{"compound": "ZrO2", "space_group": "P42/nmc", "method": "DFT (r2SCAN)", "highest zone-centre vibrational wavenumber excluding the longitudinal-optical (LO) shift [cm-1]": 647, "wavenumber of the most intense Raman band in the 120–400 cm⁻¹ region [cm-1]": 300, "differential Raman cross-section per unit volume of the most intense peak between 120 and 400 cm⁻¹ [10⁻⁹ per cm and steradian]": 388.2, "fraction of the full spectrum's integrated Raman intensity due to the strongest line from 120 to 400 cm⁻¹ [%]": 52, "differential Raman cross-section per unit volume summed over all non-LO lines between 120 and 400 cm⁻¹ [10⁻⁹ per cm and steradian]": 504.6, "experiment": "highest zone-centre phonon = 648 cm⁻¹ (tetragonal, powder, Raman spectroscopy)"}
{"compound": "Ca14 Cd1 O16 Zn1", "space_group": "Pmmm", "method": "r2SCAN+U", "highest zone-centre vibrational wavenumber excluding the longitudinal-optical (LO) shift [cm-1]": 501}